Calculated properties

| Compound | Space group | System | Method | Result | observed |
|---|---|---|---|---|---|
| W4STe7 | P3m1 | - | BEEF-vdW | E_form -0.1 eV per atom | - |
| Mg8Ir2Ga | C2/m | - | r²SCAN | Ir 5d partial density of states at the Fermi level per eV per Ir atom 0.37; Ga 4s partial density of states at the Fermi level per eV per Ga atom 0.044; Ga 4p partial density of states at the Fermi level per eV per Ga atom 0.49 | - |
| SrNb2O6 | P21/c | neutral O vacancy, site 4e at 0.25 0.03 0.65, O-rich | r²SCAN | unrelaxed formation energy E_f 6.55 eV | - |
| YHfNi2P2 | P63/mmc | - | r²SCAN | N(EF) including spin-orbit coupling 0.40 per eV per atom; atomisation energy per atom including spin-orbit effects 5.57 eV per atom | - |
| CaAg2Zn2 | I4/mmm | - | r²SCAN | ratio of absorption cross-section to particle volume for a small sphere suspended in water at wavelengths of 400 to 700 nm 23 μm²/μm³; ratio of absorption cross-section to particle volume for a small sphere suspended in water at wavelengths of 700 to 1350 nm 2.0 μm²/μm³ | - |
| Ca2Sn3O8 | C2/m | - | HSE | calculated E_gap 4.3 eV | - |
| La3CoBi | Pnma | - | r²SCAN+rVV10 | Co spin moment magnitude (with SOC) 0.14 μ_B | - |
| CuMg3O4 | I4/mmm | - | r²SCAN+U | bulk modulus K 169 GPa | - |
| Li2AgUBr8 | P-1 | - | r²SCAN+U | U spin moment magnitude (with SOC) 1.15 μ_B | - |
| chalcopyrite CuAlS2 | I-42d | - | optB88-vdW | elastic modulus C33 114 GPa; elastic modulus C44 48.1 GPa; elastic modulus C66 47.4 GPa | - |
| NaSbTeO6 | P-31c | - | r²SCAN | abs(CQ) for O 6.75 MHz; max. NQR freq. (O) 1.80 MHz | - |
| ThPtIn | P-62m | neutral Pt-on-Th antisite, 27-atom supercell, referenced to the pure elements | MACE-MPA-0 (machine-learned potential) | defect formation energy 1.9 eV | - |
| rock-salt TiC | Fm-3m | - | revTPSS | G_iso 190 GPa; E (polycrystalline average) 458 GPa; aggregate Poisson's ratio 0.205; elastic modulus C11 552 GPa; elastic modulus C12 113 GPa; elastic modulus C13 113 GPa | shear modulus 178 GPa (ceramic, 96% dense, pulse-echo ultrasonic), Young's modulus 451 GPa (NaCl type, 298 K), Poisson's ratio 0.19, C11 513 GPa (single crystal, 298 K), C12 113 GPa (NaCl structure) |
| NaInW2O8 | P2/c | (010) surface, ending in 4 O over NaIn, from the bulk band edges | HSE | surface electron affinity (EA) 3.3 eV | - |
| Sr3CaZn2 | P4/mmm | - | WC | calculated E_gap 0.0 eV | - |
| RbAuI2Br2 | P21/c | - | r²SCAN+rVV10 | electric field gradient (EFG) Vzz at rubidium nuclei 2.29 ×10²¹ V/m²; Rb-site field-gradient asymmetry parameter 0.69; abs(CQ) for Rb 7.40 MHz; max. NQR freq. (Rb) 3.98 MHz; electric field gradient (EFG) Vzz at iodine nuclei 83.0 ×10²¹ V/m²; I-site field-gradient asymmetry parameter 0.12 | - |